Sc6MnNi [Pnma] / r2SCAN / energy of formation: -0.1 eV per atom
TmCo6Ge6 [P6/mmm] / r2SCAN / energy of formation: -0.2 eV per atom
rhombohedral In4PBiSb2 [R3m] / PET-MAD-S 1.6 (machine-learned potential) / energy of formation: -0.2 eV per atom
orthorhombic TlRu2Th2 [Cmmm] / r2SCAN / energy of formation: -0.5 eV per atom
triclinic TeSeF [P-1], freestanding sheet, 1 layer / HSE06+D3(BJ) / energy of formation: -0.6 eV per atom
trigonal Sn3HfSSe7 [P3m1] / LDA / energy of formation: -0.6 eV per atom
C15 Co2Ti / r2SCAN / energy of formation: -0.2 eV per atom
tetragonal CoSc2 [I4/mcm] / PBE+D3 / energy of formation: -0.3 eV per atom [observed: formation enthalpy -80.2 kJ/mol (by direct synthesis calorimetry)]
cubic ZrCo4Cu3O12 [Im-3] / r2SCAN+U / energy of formation: -1.4 eV per atom
cubic Al3Ga3Sr2Ba2O12Te [P23] / r2SCAN / energy of formation: -2.8 eV per atom
rhombohedral NiBi2TlO6 [R3] / r2SCAN+U / energy of formation: -1.1 eV per atom
monoclinic Re3S5Te [Cm] / mBEEF (remark: doubtful: it includes the strain energy of another functional's geometry) / energy of formation: -0.1 eV per atom